Simulation summary

AlCu (R-3m) by r²SCAN -> volume 13.3 Å³ per atom [lab value: AlCu (C2/m): volume = 14.03 Å³/atom (diffraction)]
CsCl-type AlCo, +1.5% (111) biaxial strain by PET-MAD-S 1.6 (machine-learned potential) -> volume 11.5 Å³ per atom
Cu2OF3 (R-3) by r²SCAN -> volume 10.7 Å³ per atom
B2O2S (I41) by PBE -> volume 36.0 Å³ per atom
SnPd₂Y (Fm-3m, No. 225) by PBEsol -> volume 18.7 Å³ per atom [lab value: volume = 18.96 Å³/atom (diffraction)]
β-Sn (I4₁/amd, No. 141), spin-restricted by r²SCAN -> volume 27.6 Å³ per atom [lab value: Sn (I41/amd): volume = 27.06 Å³/atom (298 K, diffraction)]
pyrite-type RhSe2 (Pa-3) by r²SCAN -> volume 18.4 Å³ per atom [lab value: volume = 17.84 Å³/atom (diffraction)]
IrO₂ (P4₂/mnm, No. 136) by PBEsol -> volume 10.5 Å³ per atom [lab value: volume = 10.68 Å³/atom (diffraction)]